Computed values

According to BEEF-vdW, NiSO4 (nickel sulfate) in Cmcm, No. 63 has an a-axis lattice constant of 5.233 angstrom, a b of 7.983 angstrom and a cell parameter along the c axis of 6.479 angstrom. Experimentally, it has a = 5.155, b = 7.842, c = 6.338 Å (diffraction, on the paper's own axes).
At the DFT (r2SCAN) level, B4PoO8 in C2/c, No. 15 shows an energy above hull (E_hull) of 0.0 meV/atom, a cohesive energy of 6.05 eV per atom, a mass density of 5.61 g cm⁻³ and a formation energy per atom including spin-orbit coupling of -2.181 eV per atom.
At the r2SCAN+U level, RbUV2O8 in P-3m1, No. 164 shows an energy above hull (E_hull) of 14 meV/atom and a mass density of 4.04 g cm⁻³.
According to DFT (r2SCAN), MoClI3 in P6_3mc, No. 186 has a total magnetic moment per atom of 0.40 μB per atom.